Crystal; Space group; System; Theory; Remark; Result; measured
Fe4Ir; I4/m, No. 87; under uniaxial strain of +1% in the [110] direction; DFT-r2SCAN; -; "lattice constant c 2.897 Å; density 11.05 g/cc; nearest-neighbor distance averaged over all atoms 2.512 Å; shortest bond length from Fe to its first coordination sphere 2.500 Å; maximum distance from Fe to its first-shell neighbors 3.010 Å; mean transverse strain ε_trans -0.342 %"; -
Ti2NbFe; P4/mmm, No. 123; -; DFT-r2SCAN; -; "partial DOS of Ti 3d states at EF per eV and Ti atom 0.68; partial DOS of Nb 4d states at EF per eV and Nb atom 0.64; partial DOS of Fe 3d states at EF per eV and Fe atom 0.43"; -
Li4IBrCl2; Pmn2_1, No. 31; -; r2SCAN+rVV10; -; "effective mass of electrons along the crystallographic c axis 0.43 m_e; electron effective mass along [010] 0.44 m_e; effective mass of electrons along the crystallographic a axis 0.49 m_e"; -
Ni5GaTe2; I4/mmm, No. 139; -; DFT-r2SCAN; -; atomic volume 16.8 Å3/atom; -
Ba3NF3; P2_1/m, No. 11; -; r2SCAN + spin-orbit coupling; -; "energy separation of the spin-split valence bands 0.00 meV; valence-band spin-splitting coefficient α 0.00 eV Å; SOC-induced conduction-band spin splitting 0.00 meV; CB spin-splitting coefficient α 0.00 eV Å"; -
CaBiO(PO4); P2_1/c, No. 14; -; DFT-HSE06; -; calculated minimum vertical gap between the valence and conduction bands 4.30 eV; -
MoSn4S10; P-3m1, No. 164; -; PBEsol+DMFT; -; "long-time d-shell moment in the paramagnet (maximum over sites) 0.787 μB; largest equal-time local magnetic moment of any d shell 2.011 μB; quasiparticle mass enhancement 1.683"; -
PoGa2S4; I4/m, No. 87; -; DFT-HSE06; -; calculated direct band gap 2.896 eV; -
SrNiCuSi; P-3m1, No. 164; -; DFT-r2SCAN; metallic, and in good metals electrons carry most of the heat; "Pugh ratio (K/G) 1.98; speed of sound (longitudinal) 4.98 km s⁻¹; transverse sound velocity 2.74 km s⁻¹; mean sound speed 3.05 km s⁻¹; Debye temp. 342 K; theoretical minimum κL 0.82 W/m·K"; -
Pd2Al; I4/mmm; (100) surface, 13.2 Å film; DFT-r2SCAN; -; surface energy per unit area 1.97 J/m^2; -
C10H12ClNO; P-1, No. 2; -; r2SCAN+rVV10 shifted to the HSE06 gap; -; "static refractive index n(0) 1.73; clamped-ion dielectric permittivity ε(∞) 3.01; index of refraction at 589 nm 1.77; long-wavelength refractive-index anisotropy 0.287; birefringence at 589 nm 0.325; constringence 26"; -
Sr3RuO6; R-3, No. 148; -; DFT-r2SCAN; -; "mean force-constant self-term for Sr 123 N/m; mean force-constant self-term for Ru 558 N/m; mean force-constant self-term for O 149 N/m"; -
Ba2Bi2O5; P2_1/c, No. 14; barium antisite on the bismuth site; DFT-HSE06; -; "(1+/1-) transition level above the valence band 0.73 eV; (1+/1-) transition level below the conduction band 2.28 eV"; -
RbH2I; Pmmn, No. 59; -; r2SCAN+D3(BJ); -; directional harmonic mean hole mass ⟨1/mh*⟩⁻¹ 1.523 m_e; -
Fe15Co; Pm-3m, No. 221; -; DFT-r2SCAN; -; "mean atoms-in-molecules (AIM) basin volume for Fe 11.6 Å3; mean atoms-in-molecules (AIM) basin volume for Co 11.9 Å3"; -
NdPaC2; I4_1/amd, No. 141; -; DFT-HSE06; -; atomic volume 17.6 Å3/atom; -
Li2Be2PBi; P4mm, No. 99; -; WC; -; atomic volume 16.0 Å3/atom; -
Hf3CoNi2; P4/mmm; -; DFT-r2SCAN; -; "R at λ = 450 nm 42 %; R at λ = 550 nm 43 %; R at λ = 633 nm 43 %; R at λ = 650 nm 44 %"; -
MnZrV2O6; P1, No. 1; -; r2SCAN+U; -; "C11 303 GPa; C12 166 GPa; C13 126 GPa; C22 305 GPa; C23 129 GPa; C33 241 GPa"; -
NaSc(SeO3)2; Pnma; on the r2SCAN structure; DD-RSH-CAM with spin-orbit coupling; -; calculated minimum vertical gap between the valence and conduction bands 7.14 eV; optical gap = 5.5 eV (298 K, UV-vis diffuse reflectance)
Sr2Cu4InSn3; P-4m2, No. 115; -; DFT-r2SCAN; -; "Cu 3d orbital occupancy per atom 9.8; centroid of the occupied Cu 3d PDOS (EF = 0) -3.14 eV; In 5s orbital occupancy per atom 1.4; centroid of the occupied In 5s PDOS (EF = 0) -5.52 eV; In 5p orbital occupancy per atom 2.5; centroid of the occupied In 5p PDOS (EF = 0) -2.81 eV"; -
Ca3CoIrO6; C2/c, No. 15; -; r2SCAN+U; -; "RMS atomic displacement (Ca, a axis, 298 K) 0.083 Å; r.m.s. amplitude of vibration of calcium parallel to the b axis at 298 K 0.081 Å; rms displacement of Ca along c at 298 K 0.080 Å; RMS atomic displacement (Co, a axis, 298 K) 0.103 Å; r.m.s. amplitude of vibration of cobalt parallel to the b axis at 298 K 0.088 Å; rms displacement of Co along c at 298 K 0.101 Å"; -
Y3CuSnSe7 (10-12) surface; P6_3, No. 173; -; DFT-r2SCAN; may be polar; surface energy per unit area 0.58 J/m^2; -
Cu2CdGeTe2Se2 (100) surface; C2, No. 5; terminated by a half-occupied layer of Cu, with TeSe beneath; r2SCAN+rVV10; -; calculated Eg(surface) 0.18 eV; -
cubic RbPbF3; -; -; DFT-r2SCAN; -; atomic volume 22.1 Å3/atom; -
MoNi2Si3; R3m, No. 160; -; SCAN+rVV10; -; calculated band gap 0.00 eV; -
Ca3Ni4As4; Immm, No. 71; -; DFT-r2SCAN; -; "optical dielectric constant (real part, 633 nm) -2.3; imaginary part of the dielectric constant at a wavelength of 633 nm 13"; -
AgIn2PSe2; I-4m2, No. 119; indium antisite on the silver site, at the allowed chemical potentials that minimize its formation energy; r2SCAN+rVV10 with HSE06 band edges; further charges may be stable; "charge-state +2 formation energy (EF at the VB maximum) -0.76 eV; charge-state +1 formation energy (EF at the VB maximum) 0.06 eV; charge-state 0 formation energy (EF at the VB maximum) 0.91 eV"; -
Ca2ScSbO6; P2_1/c, No. 14; -; DFT-r2SCAN; -; atomic volume 12.2 Å3/atom; -
Fr2KMnF6; I4/mmm, No. 139; -; r2SCAN+U; -; "main component Vzz of the EFG tensor at Mn -8.76 ×10²¹ V/m²; Mn-site field-gradient asymmetry parameter 0.00; Mn NQCC (absolute value) 69.9 MHz; highest-frequency Mn NQR line 21.0 MHz"; -
Mn2Si; F-43m, No. 216; -; DFT-r2SCAN; -; "maximum local moment m_max 3.33 μB; saturation magnetisation μ_0M_s 0.04 T; spin polarization ratio at the Fermi energy (absolute value) 32 %; ferromagnetic stabilization energy relative to the lowest competing magnetic order -390 meV per magnetic atom"; -
MgTa2O6(100) (P4_2/mnm) covered by TmN(100) (Fm-3m); -; -; r2SCAN+rVV10; -; "W_sep 0.655 J/m^2; shortest film–substrate distance 2.41 Å; interface dipole -1.08 eV"; -